Computed values

Calculations on antiperovskite Sr3SnO (#221) with r2SCAN+rVV10 yield an α_V/3 at 300 K of 14.6 10⁻⁶/K, a mean coefficient of linear thermal expansion from 300 to 1000 K of 15.2 10⁻⁶/K, a full-QHA average linear expansion coefficient α at 300 K of 15.7 10⁻⁶/K, a thermodynamic Gruneisen parameter (300 K) of 1.50, a thermal pressure coefficient γ_V at 300 K of 2.2 MPa/K and a ZPE-induced relative change in equilibrium volume of 0.50 % of volume.

Calculations on cubic Co1 Sc2 Zn1 (#225) with DFT (r2SCAN) yield a wavelength of the dip in R(λ) of 740 nm and a R_min at the reflectivity dip of 37 %.

With DFT (r2SCAN), we obtain for Al5O6(BO3) (Cmc21) a phonon contribution to the Helmholtz free energy (T = 50 K) of 100 meV atom⁻¹, a phonon contribution to the Helmholtz free energy (T = 100 K) of 100 meV atom⁻¹, a phonon contribution to the Helmholtz free energy (T = 200 K) of 95 meV atom⁻¹, a phonon contribution to the Helmholtz free energy (T = 298 K) of 86 meV atom⁻¹, a phonon contribution to the Helmholtz free energy (T = 600 K) of 28 meV atom⁻¹ and a phonon contribution to the Helmholtz free energy (T = 1000 K) of -99 meV atom⁻¹.

Calculations on CoO2 (C2/m) with hybrid DFT (HSE06) yield a theoretical E_g of 2.2 eV.

With r2SCAN+D4, we obtain for monoclinic As2 O8 Si1 Sr1 (#12) an electron effective mass m* of 0.47 m_0.

With hybrid DFT (HSE06), we obtain for the complex formed by Nb incorporated on the Zr sublattice and a F interstitial defect in monoclinic zirconium dioxide (remark: Nb_Zr–F_i can rearrange into a lower defect; the host may rearrange around F_i(0); F_i can rearrange into a lower defect) an E_bind (neutral pair from neutral constituents, isolated defects minus complex) of 2.77 eV.

With HSEsol, we obtain for orthorhombic Li2 O6 Sn1 Te1 (#34) a volume per atom of 11 Å3/atom. When it is measured, the volume is 10.89 Å³/atom (diffraction).

With r2SCAN with HSE06 band edges, we obtain for F incorporated on the S sublattice in rhombohedral Cd1 Ga4 P4 S1 (#160) (remark: further charges may be stable) a photoluminescence linewidth at 300 K for recombination of a conduction-band electron with the defect in charge state 0 of 0.36 eV.

Calculations on monoclinic Nb2 S3 (#11) with DFT (r2SCAN) yield a magnetic moment per atom of 0.0 μ_B/atom.

Calculations on cubic In1 Ni1 Ru1 Sc1 (#216) with DFT (r2SCAN) yield an ε_2^inter(0.5 eV) of 74, an ε_2^inter(0.75 eV) of 65, an ε_2^inter(1 eV) of 43, an ε_2^inter(1.25 eV) of 26, an ε_2^inter(1.5 eV) of 21 and an ε_2^inter(2 eV) of 15.

With DFT (r2SCAN), we obtain for tetragonal Ba1 Si1 Sn1 Zn2 (#107) a principal component of the electric field gradient at the barium site of 4.46 ×10²¹ V/m², an asymmetry parameter of the electric field gradient at Ba of 0.00, a modulus of the barium nuclear quadrupole coupling e²Qq/h of 25.4 MHz, a position of the highest-frequency peak in the barium NQR spectrum of 12.7 MHz, a principal component of the electric field gradient at the zinc site of -2.03 ×10²¹ V/m² and an asymmetry parameter of the electric field gradient at Zn of 0.86.

With r2SCAN+U, we obtain for orthorhombic Ba2 Co1 O4 (#63) a modulus of the cobalt nuclear quadrupole coupling e²Qq/h of 50.3 MHz and a position of the highest-frequency peak in the cobalt NQR spectrum of 10.6 MHz.

With DFT (r2SCAN), we obtain for tetragonal Al1 Mo1 V2 (#123) a Néel transition temperature of 646 K, a mean-field transition temperature T_MF of 798 K, a Curie-Weiss temperature θ_CW of 400 K, a magnon energy bandwidth of 515 meV and a maximum magnon velocity v_max of 74 km s⁻¹.

Calculations on triclinic Ag4 Ge1 S6 Si1 (#1) (+2% uniaxial strain along [100]) with DFT (r2SCAN) yield a volume per atom of 22 Å3/atom.

Calculations on triclinic C12H14Br2N2PdS (#2) with r2SCAN+rVV10 yield an electron effective mass m* of 2.20 m_0.

Calculations on tetragonal Sn1 Te1 Y2 (#123) with Boltzmann equation in r2SCAN+rVV10 yield a fractional contribution of intermode tunnelling to κ_ph at T = 300 K from the phonon Boltzmann equation in r2SCAN of 0.38 % and an average frequency-normalised phonon linewidth at 300 K (Boltzmann transport, r2SCAN) of 0.46 %.

Calculations on Y3MgCo (P-1) with DFT (r2SCAN) yield a maximum sphere-projected spin moment of 1.28 Bohr magnetons.

Calculations on Ga3PSe3 (Pmn21) with DFT (r2SCAN) yield a convex hull distance ΔE_hull of 6 meV atom⁻¹, a cohesive energy of the solid of 3.43 eV per atom and a density of 4.77 g/cc.

Calculations on F on O's site in Lu3ScO6 (R-3) (site 18f at 0.03 0.21 0.4) with r2SCAN with HSE06 band edges yield a (+1/0) CTL above the VBM of 5.11 eV and a (+1/0) CTL below the CBM of 0.85 eV.

Calculations on W incorporated on the Al sublattice in sapphire (aluminum oxide) with hybrid DFT (HSE06) yield a (−1/−3) CTL above the VBM of 7.80 eV and a (−1/−3) CTL below the CBM of 0.29 eV.

Calculations on a-In0.1Si0.13As0.06S0.71 with r2SCAN+rVV10 (remark: a learned potential made the glass; this method failed its lab check; its conductivities tend to be low) yield an Allen–Feldman κ at 100 K of 0.147 W/(m K), an Allen–Feldman κ at 150 K of 0.162 W/(m K), an Allen–Feldman κ at 200 K of 0.170 W/(m K), an Allen–Feldman κ at 250 K of 0.174 W/(m K), an Allen–Feldman κ at 400 K of 0.180 W/(m K) and an Allen–Feldman κ at 500 K of 0.181 W/(m K).

Calculations on monoclinic Au2 Ca1 Mg1 Sb2 (#6) with DFT (r2SCAN) yield a plasma energy of 0.98 eV, a root-mean-square Fermi velocity of 3.80 ×10⁵ m/s, a resistivity–mean free path product (ρλ) of 211 ×10⁻¹⁶ Ω m², a minimum plasma frequency of 0.92 eV, a maximum Drude plasma frequency of 1.02 eV and a ρ × λ (best axis) of 198 ×10⁻¹⁶ Ω m².

With DFT (PBEsol), we obtain for hexagonal C1 Lu2 N2 O2 (#194) a volume per atom of 13 Å3/atom.

Calculations on monoclinic As2 O12 S1 Zr2 (#9) with DFT (r2SCAN) (remark: signs depend on the cell's orientation) yield a SHG coefficient d11 of -0.26 pm/V, a SHG coefficient d31 of -0.24 pm/V, a SHG coefficient d13 of -0.12 pm/V, a SHG coefficient d33 of -0.12 pm/V, a SHG coefficient d32 of 0.06 pm/V and a SHG coefficient d12 of 0.05 pm/V.

Calculations on monoclinic Cr1 F4 Mg1 (#15) (at 600 K) with r2SCAN+U yield a κ-weighted median phonon group velocity for transport along the most conductive direction of 2.2 km s⁻¹ and a κ-weighted median phonon lifetime for transport along the most conductive direction of 1.5 ps.

With DFT (r2SCAN), we obtain for monoclinic Ac2 Li1 O6 Pd1 (#14) a DOS at E_F of 0.64 per eV per atom.

With r2SCAN+D3(BJ), we obtain for triclinic C10H6S2 (#2) (at 4 GPa) a frequency of the lowest Γ-point optical mode (negative values denote imaginary frequencies) of 59.18 cm^-1.

Calculations on trigonal Cl6 Dy1 Rb1 Sr1 (#163) with r2SCAN+rVV10 yield a m*_DOS (electrons) of 7.8 m_0, a N_C (300 K) of 5.5e+20 per cm³, an energy separation to the next conduction band of 0.00 eV, a hole mass of 8.7 m_0, a density of states effective mass of holes of 16 m_0 and an effective DOS N_v (T = 300 K) of 1.6e+21 per cm³.

Calculations on tetragonal Fe2 Mo1 Pt4 W1 (#123) (1 + 1 superlattice) with EAM (force field) yield a bulk modulus B_0 of 200 GPa.

Calculations on chalcopyrite ZnSiAs2 (I-42d) with Meep, on r2SCAN+rVV10 with the gap of HSE06 yield a metalens zone efficiency at 532 nm of 47.1 %.

Calculations on monoclinic As1 Ba2 N1 Zn1 (#11) with r2SCAN+rVV10 yield a bulk modulus B_0 of 49 GPa.

Calculations on rock salt hafnium nitride (#225) with vdW-DF3-opt2 yield a volume per atom of 12 Å3/atom. In the lab, it shows a volume of 11.53 Å³/atom (diffraction).